Compound  Symmetry  System  Functional  Result  lab value
wurtz-stannite Ag$_{2}$CdSiS$_{4}$  -  at 300 K  r2SCAN meta-GGA  a-axis lattice thermal conductivity 0.86 W/(m·K); phonon thermal conductivity along b 0.63 W/(m·K); κ$_{L}$ along c 0.72 W/(m·K)  -
monoclinic GdP$_{5}$  P2$_{1}$/m, monoclinic  at 300 K  r2SCAN meta-GGA  a-axis lattice thermal conductivity 5.4 W/(m·K); phonon thermal conductivity along b 8.5 W/(m·K); κ$_{L}$ along c 7.4 W/(m·K)  -
tetragonal ordered Cd$_{0.5}$Zn$_{0.5}$S  I$\bar{4}$2d, tetragonal  at 300 K  r2SCAN meta-GGA  a-axis lattice thermal conductivity 11 W/(m·K); phonon thermal conductivity along b 11 W/(m·K); κ$_{L}$ along c 9.6 W/(m·K)  -
triclinic Mn(PO$_{4}$)F  P$\bar{1}$, triclinic  at 300 K  r²SCAN+U  a-axis lattice thermal conductivity 12 W/(m·K); phonon thermal conductivity along b 13 W/(m·K); κ$_{L}$ along c 14 W/(m·K)  -
rhombohedral Bi$_{2}$Ge$_{2}$Te$_{5}$  R3m, rhombohedral  at 600 K  r²SCAN+rVV10  a-axis lattice thermal conductivity 0.96 W/(m·K); phonon thermal conductivity along b 0.96 W/(m·K)  -
BaZn2As2  P-3m1  at 300 K  r2SCAN meta-GGA  phononic part of the thermal conductivity 4.1 W/(m·K); monoisotopic lattice thermal conductivity 4.1 W/(m·K); κ$_{ph}$ with boundary scattering for 100 nm grains 2.7 W/(m·K); thermal diffusivity α (lattice only) 2.5 mm²/s; C$_{V}$ per unit volume 1.66 MJ/(m³ K); heat-capacity-weighted relative anharmonic linewidth (% of phonon frequency) 2.3  -
orthorhombic LaSeCl  Pnma, orthorhombic  at 300 K  r²SCAN+rVV10  phononic part of the thermal conductivity 2.5 W/(m·K); monoisotopic lattice thermal conductivity 2.5 W/(m·K); κ$_{ph}$ with boundary scattering for 100 nm grains 2.0 W/(m·K); thermal diffusivity α (lattice only) 1.6 mm²/s; C$_{V}$ per unit volume 1.58 MJ/(m³ K); heat-capacity-weighted relative anharmonic linewidth (% of phonon frequency) 1.5  -
monoclinic La(CN$_{2}$)Cl  P2$_{1}$/m, monoclinic  at 600 K  r2SCAN meta-GGA  a-axis lattice thermal conductivity 2.3 W/(m·K); phonon thermal conductivity along b 2.1 W/(m·K); κ$_{L}$ along c 1.4 W/(m·K)  -
CuScTe2  C2/m  at 300 K  r²SCAN+rVV10  a-axis lattice thermal conductivity 2.1 W/(m·K); phonon thermal conductivity along b 3.0 W/(m·K); κ$_{L}$ along c 2.1 W/(m·K)  -
tetragonal zinc tantalate  P4$_{2}$/mnm, tetragonal  at 300 K  r2SCAN meta-GGA  a-axis lattice thermal conductivity 4.6 W/(m·K); phonon thermal conductivity along b 4.6 W/(m·K); κ$_{L}$ along c 4.1 W/(m·K)  -
triclinic copper tungstate  P$\bar{1}$, triclinic  at 300 K  r2SCAN meta-GGA  a-axis lattice thermal conductivity 4.9 W/(m·K); phonon thermal conductivity along b 6.6 W/(m·K); κ$_{L}$ along c 6.0 W/(m·K)  -
CuInAl4Se8  C2  at 600 K  r2SCAN meta-GGA  a-axis lattice thermal conductivity 2.3 W/(m·K); phonon thermal conductivity along b 2.6 W/(m·K); κ$_{L}$ along c 2.4 W/(m·K)  -
β-tellurium dioxide  Pbca, orthorhombic  at 300 K  r²SCAN+rVV10  phononic part of the thermal conductivity 4.0 W/(m·K); monoisotopic lattice thermal conductivity 4.0 W/(m·K); κ$_{ph}$ with boundary scattering for 100 nm grains 3.0 W/(m·K); thermal diffusivity α (lattice only) 1.8 mm²/s; C$_{V}$ per unit volume 2.15 MJ/(m³ K); heat-capacity-weighted relative anharmonic linewidth (% of phonon frequency) 2.3  TeO2 (paratellurite, P41212): thermal conductivity 3 W/(m K) (single crystal)
monoclinic AgScV$_{2}$O$_{7}$  C2, monoclinic  at 300 K  r2SCAN meta-GGA  a-axis lattice thermal conductivity 1.4 W/(m·K); phonon thermal conductivity along b 1.1 W/(m·K); κ$_{L}$ along c 1.7 W/(m·K)  -
monoclinic SrVO$_{2}$(PO$_{4}$)  P2$_{1}$/c, monoclinic  at 300 K  r2SCAN meta-GGA  a-axis lattice thermal conductivity 1.7 W/(m·K); phonon thermal conductivity along b 2.2 W/(m·K); κ$_{L}$ along c 2.5 W/(m·K)  -
trigonal BaGeTeO$_{6}$  P$\bar{3}$1c, trigonal  at 300 K  r2SCAN meta-GGA  phononic part of the thermal conductivity 8.1 W/(m·K); monoisotopic lattice thermal conductivity 8.2 W/(m·K); κ$_{ph}$ with boundary scattering for 100 nm grains 5.8 W/(m·K); thermal diffusivity α (lattice only) 3.9 mm²/s; C$_{V}$ per unit volume 2.07 MJ/(m³ K); heat-capacity-weighted relative anharmonic linewidth (% of phonon frequency) 1.1  -
LaEr3S6  P21/m  at 300 K  r2SCAN meta-GGA  a-axis lattice thermal conductivity 2.6 W/(m·K); phonon thermal conductivity along b 4.3 W/(m·K); κ$_{L}$ along c 3.5 W/(m·K)  -
SnV3O8  P1  at 600 K  r²SCAN+U  phononic part of the thermal conductivity 5.0 W/(m·K); monoisotopic lattice thermal conductivity 5.0 W/(m·K); κ$_{ph}$ with boundary scattering for 100 nm grains 3.9 W/(m·K); thermal diffusivity α (lattice only) 1.4 mm²/s; C$_{V}$ per unit volume 3.67 MJ/(m³ K); heat-capacity-weighted relative anharmonic linewidth (% of phonon frequency) 3.0  -
orthorhombic SrMgSi  Pnma, orthorhombic  at 300 K  r2SCAN meta-GGA  a-axis lattice thermal conductivity 3.6 W/(m·K); phonon thermal conductivity along b 4.6 W/(m·K); κ$_{L}$ along c 2.8 W/(m·K)  -
rhombohedral Al$_{6}$C$_{3}$N$_{2}$  R$\bar{3}$m, rhombohedral  at 600 K  r2SCAN meta-GGA  phononic part of the thermal conductivity 17 W/(m·K); monoisotopic lattice thermal conductivity 17 W/(m·K); κ$_{ph}$ with boundary scattering for 100 nm grains 12 W/(m·K); thermal diffusivity α (lattice only) 5.1 mm²/s; C$_{V}$ per unit volume 3.26 MJ/(m³ K); heat-capacity-weighted relative anharmonic linewidth (% of phonon frequency) 1.8  -
orthorhombic ordered Hg$_{0.5}$Cd$_{0.5}$S  Pmn2$_{1}$, orthorhombic  at 300 K  r²SCAN+rVV10  a-axis lattice thermal conductivity 1.2 W/(m·K); phonon thermal conductivity along b 0.67 W/(m·K); κ$_{L}$ along c 1.0 W/(m·K)  -
Er3O2F5  Pnma  at 300 K  r2SCAN meta-GGA  phononic part of the thermal conductivity 2.7 W/(m·K); monoisotopic lattice thermal conductivity 2.7 W/(m·K); κ$_{ph}$ with boundary scattering for 100 nm grains 2.1 W/(m·K); thermal diffusivity α (lattice only) 0.96 mm²/s; C$_{V}$ per unit volume 2.79 MJ/(m³ K); heat-capacity-weighted relative anharmonic linewidth (% of phonon frequency) 2.8  -
hexagonal BaAgP  P6$_{3}$/mmc, hexagonal  at 300 K  r²SCAN+rVV10  a-axis lattice thermal conductivity 4.3 W/(m·K); phonon thermal conductivity along b 4.3 W/(m·K); κ$_{L}$ along c 4.4 W/(m·K)  -
zircon-type ScAsO4  I41/amd  at 300 K  r2SCAN meta-GGA  phononic part of the thermal conductivity 9.8 W/(m·K); monoisotopic lattice thermal conductivity 9.8 W/(m·K); κ$_{ph}$ with boundary scattering for 100 nm grains 7.2 W/(m·K); thermal diffusivity α (lattice only) 3.8 mm²/s; C$_{V}$ per unit volume 2.59 MJ/(m³ K); heat-capacity-weighted relative anharmonic linewidth (% of phonon frequency) 1.7  -
monoclinic tin sesquisulfide  P2$_{1}$/m, monoclinic  at 600 K  r²SCAN+rVV10  phononic part of the thermal conductivity 1.2 W/(m·K); monoisotopic lattice thermal conductivity 1.2 W/(m·K); κ$_{ph}$ with boundary scattering for 100 nm grains 1.0 W/(m·K); thermal diffusivity α (lattice only) 0.72 mm²/s; C$_{V}$ per unit volume 1.68 MJ/(m³ K); heat-capacity-weighted relative anharmonic linewidth (% of phonon frequency) 7.1  -
tetragonal Li$_{2}$BeSiTe$_{4}$  I$\bar{4}$, tetragonal  at 300 K  r²SCAN+rVV10  phononic part of the thermal conductivity 6.0 W/(m·K); monoisotopic lattice thermal conductivity 6.2 W/(m·K); κ$_{ph}$ with boundary scattering for 100 nm grains 3.2 W/(m·K); thermal diffusivity α (lattice only) 4.4 mm²/s; C$_{V}$ per unit volume 1.36 MJ/(m³ K); heat-capacity-weighted relative anharmonic linewidth (% of phonon frequency) 1.6  -
1:2 ordered perovskite barium nickel niobate  -  at 600 K  r²SCAN+U  phononic part of the thermal conductivity 2.8 W/(m·K); monoisotopic lattice thermal conductivity 2.8 W/(m·K); κ$_{ph}$ with boundary scattering for 100 nm grains 2.3 W/(m·K); thermal diffusivity α (lattice only) 0.98 mm²/s; C$_{V}$ per unit volume 2.87 MJ/(m³ K); heat-capacity-weighted relative anharmonic linewidth (% of phonon frequency) 4.6  -
ZnSc2GeO6  R3  at 300 K  r2SCAN meta-GGA  phononic part of the thermal conductivity 5.8 W/(m·K); monoisotopic lattice thermal conductivity 5.8 W/(m·K); κ$_{ph}$ with boundary scattering for 100 nm grains 3.8 W/(m·K); thermal diffusivity α (lattice only) 2.0 mm²/s; C$_{V}$ per unit volume 2.90 MJ/(m³ K); heat-capacity-weighted relative anharmonic linewidth (% of phonon frequency) 2.3  -
hexagonal Dy$_{3}$NiAlS$_{7}$  P6$_{3}$, hexagonal  at 300 K  r2SCAN meta-GGA  phononic part of the thermal conductivity 1.8 W/(m·K); monoisotopic lattice thermal conductivity 1.8 W/(m·K); κ$_{ph}$ with boundary scattering for 100 nm grains 1.3 W/(m·K); thermal diffusivity α (lattice only) 0.96 mm²/s; C$_{V}$ per unit volume 1.85 MJ/(m³ K); heat-capacity-weighted relative anharmonic linewidth (% of phonon frequency) 2.1  -
scheelite-type yttrium orthovanadate  -  at 300 K  r2SCAN meta-GGA  a-axis lattice thermal conductivity 7.7 W/(m·K); phonon thermal conductivity along b 7.7 W/(m·K); κ$_{L}$ along c 6.3 W/(m·K)  YVO4 (I41/amd): thermal conductivity 8.9 W/(m K) (in the basal plane, 295 K, quasi-one-dimensional flash method), thermal conductivity 9.5 W/(m K) (single crystal, along c, undoped, approximate literature average)
orthorhombic yttrium fluorosulfide  Pnma, orthorhombic  at 300 K  r2SCAN meta-GGA  a-axis lattice thermal conductivity 2.6 W/(m·K); phonon thermal conductivity along b 5.8 W/(m·K); κ$_{L}$ along c 4.6 W/(m·K)  -
orthorhombic LaAgO$_{3}$  Pbcm, orthorhombic  at 300 K  r2SCAN meta-GGA  a-axis lattice thermal conductivity 6.6 W/(m·K); phonon thermal conductivity along b 5.9 W/(m·K); κ$_{L}$ along c 9.9 W/(m·K)  -